At the r²SCAN level, BiRuSiO₅ (space group C2/c) shows a theoretical band-gap energy of 0.84 eV. According to HSE, CdY3Al2 (space group P4/mmm) has a theoretical band-gap energy of 0.00 eV. At the GGA-PBEsol level, CsNaLiP (space group R3m) shows a lowest Γ-point phonon frequency excluding acoustic modes (imaginary reported as negative) of 64.74 cm^-1. At the r²SCAN level, Ca₃Cu₄Si₄ (space group Immm) shows a single-crystal elastic constant C44 of 45.2 GPa, a single-crystal elastic constant C55 of 43.8 GPa and a single-crystal elastic constant C66 of 39.9 GPa. At the HISS level, Ca₂Si₃ (space group Immm) shows a DOS within ~0.2 eV of EF of 0.300 states/eV per atom. At the HSEsol level, Ru₃GaGe₂ (space group P6/mmm) (30% unlike-species pairs, P6/mmm ordering) shows a theoretical band-gap energy of 0.00 eV. At the rev-vdW-DF2 level, Ni2Se3S (space group C2/m) (C2/m order with 33% unlike pairs) shows a volume of 17.3 A^3/atom. According to r2SCAN+rVV10, Mg₅InBi₄ (space group C2/m) has an electronic density of states at the Fermi level N(EF) of 0.15 per eV per atom. At the r²SCAN level, InIrO₄ (space group I4₁md) shows a total solar absorptance of an opaque surface of 69 %, a visible light transmittance of a 10 nm film of 55 %, a width of the hyperbolic region of 0.00 eV and an avg. Im ε_inter for λ from 800 to 2500 nm of 11. According to r²SCAN, UMoC₂ (space group Pnma) has a magnetization M of 0.00 Bohr magnetons per atom. At the r2SCAN with HSE06 band edges level, Zr replacing Sm in BaSm₂PtO₅ (space group P4/mbm) shows an emission linewidth at 300 K for hole capture by the 0 charge state of 0.71 eV. According to r²SCAN, HfAg4Zn5 (space group P4/mmm) (remark: metallic, and in good metals electrons carry most of the heat) has a B/G of 3.06, a speed of longitudinal sound waves of 4.01 km s⁻¹, a sound velocity vT (shear mode) of 1.92 km s⁻¹, a mean sound velocity vm of 2.16 km s⁻¹, a Debye temperature of 255 K and an amorphous limit of the lattice thermal conductivity of 0.69 W/mK. At the r2SCAN+rVV10 level, Ba₂MgAsP (space group Cmc2₁) shows a shortest Mg–P distance of 2.63 Å, a shortest Mg–As distance of 2.82 Å and a shortest Ba–P distance of 3.13 Å. At the MACE-MPA-0 (machine-learned potential) level, SnPd₂Te₃Se₃ (space group P3m1) shows a volume of 25.5 A^3/atom. At the r²SCAN level, Sr₃Ag₄Zn₂ (space group C2/m) shows a plasma frequency ωp of 4.66 eV, a √⟨v_F²⟩ of 6.53 ×10⁵ m/s, a product of resistivity and mean free path of 16.2 ×10⁻¹⁶ Ω m², a lowest plasma frequency ωp of 3.74 eV, a highest plasma frequency ωp in any direction of 5.21 eV and a ρλ product along the best axis of 13.0 ×10⁻¹⁶ Ω m². According to r2SCAN+rVV10, Sc₃Se₃S (space group P1̄) has an enthalpy of formation of -2.03 eV per atom. At the r²SCAN level, Ge₇Si₉ (space group P1) shows a formation energy relative to the convex hull of 8 meV/atom, a cohesive energy of 4.31 eV per atom and a theoretical density of 3.73 g/cm^3. At the r²SCAN level, Ca3Ni7B2 (space group R-3m) shows a volume of 13.2 A^3/atom. In experiments on Ca3Ni7B2 (R-3m), the volume is 13.71 Å³/atom (diffraction). At the r²SCAN level, Ba₁₂Au₆Al (space group Im3̄) shows an electric field gradient Vzz at Ba of -5.55 ×10²¹ V/m², an asymmetry parameter of the electric field gradient at Ba of 0.95, a magnitude of e²qQ/h at the Ba site of 31.7 MHz, a highest zero-field quadrupole resonance frequency of the Ba nuclei of 18.1 MHz and an electric field gradient Vzz at Al of 0.00 ×10²¹ V/m². According to r2SCAN+U, a random alloy of V0.25Ge0.75O2 (space group P42/mnm) has an average magnitude of the local V spin moment (atomic spheres) of 0.83 μB. At the r2SCAN, at 300 K with vibrations level, Os12GeSi11 (space group P3) shows a phonon-corrected volume V at 300 K from the r2SCAN meta-GGA of 13.64 A^3/atom. According to HSE, LiMgAlH6 (space group P321) has a theoretical band-gap energy of 4.54 eV. At the MS-PBEl level, A15 Nb₃Si (space group Pm3̄n) (uniaxial ε_[110] = +1%, ε⊥ = 0) shows a DOS within ~0.2 eV of EF of 1.316 states/eV per atom, a strain energy Es of 1.248 meV/atom and a uniaxial stress σ (positive in tension) of 2.803 GPa. According to r2SCAN+rVV10, Cs2KTlBi2 (space group Ibam) has a per-atom electron population of the occupied Cs(5p) states of 6.0, a DOS-weighted average of E − E_VBM over occupied Cs 5p states of -9.67 eV, a per-atom electron population of the occupied K(3p) states of 6.0, a DOS-weighted average of E − E_VBM over occupied K 3p states of -14.84 eV, a per-atom electron population of the occupied Tl(6s) states of 1.4 and a DOS-weighted average of E − E_VBM over occupied Tl 6s states of -5.88 eV. At the r²SCAN level, YCu3Al2 (space group Cmmm) (remark: metallic, and in good metals electrons carry most of the heat) shows an electronic part of the thermal conductivity at 300 K derived from the electrical resistivity via the W–F law of 67 W/mK, a B/G of 1.63, a speed of longitudinal sound waves of 5.94 km s⁻¹, a sound velocity vT (shear mode) of 3.45 km s⁻¹, a mean sound velocity vm of 3.83 km s⁻¹, a Debye temperature of 455 K and an amorphous limit of the lattice thermal conductivity of 1.1 W/mK. According to r2SCAN with HSE06 band edges, Cd replacing Si in beta-trisilicon tetranitride (at the allowed chemical potentials that minimize its formation energy) has a formation energy (charge -1, Fermi level at VBM) of 8.29 eV and a formation energy (charge -2, Fermi level at VBM) of 9.96 eV. At the r2SCAN+U level, CaMoF₅ (space group C2/c) shows a vibrational free energy at 50 K of 48 meV/atom, a vibrational free energy at 100 K of 45 meV/atom, a vibrational free energy at 200 K of 31 meV/atom, a vibrational free energy at 298 K of 8 meV/atom, a vibrational free energy at 600 K of -102 meV/atom and a vibrational free energy at 1000 K of -305 meV/atom. According to r²SCAN, TiTaCo₂Ir₂Zn₂ (space group P4̄m2) has an electric field gradient Vzz at Ti of 0.07 ×10²¹ V/m², a magnitude of e²qQ/h at the Ti site of 0.391 MHz and a highest zero-field quadrupole resonance frequency of the Ti nuclei of 0.082 MHz. According to r²SCAN, CaAl₂C₂ (space group P3̄m1) has a theoretical density of 3.02 g/cm^3, a formation energy with respect to competing phases of -87 meV/atom and a cohesive energy of 5.25 eV per atom. At the r²SCAN level, In₆PSb₅ (space group Pmm2) shows a lowest Γ-point phonon frequency excluding acoustic modes (imaginary reported as negative) of 34.04 cm^-1, a direction-averaged lattice contribution to the thermal conductivity at 300 K of 9.587 W/mK and an average lattice thermal conductivity of the isotopically pure crystal at 300 K of 9.623 W/mK. At the r²SCAN level, Rb₂Ag₂F₇ (space group P1̄) shows a volume of 20.5 A^3/atom. According to r2SCAN shifted to the HSE06 gap, Cs₂Ba₂TeO₆ (space group C2/m) has a long-wavelength index of refraction of 1.76, an ion-clamped dielectric constant of 3.10, a refractive index n (λ = 589 nm) of 1.79, a long-wavelength Δn of 0.037, a birefringence Δn at 589 nm of 0.038 and an Abbe number of 36.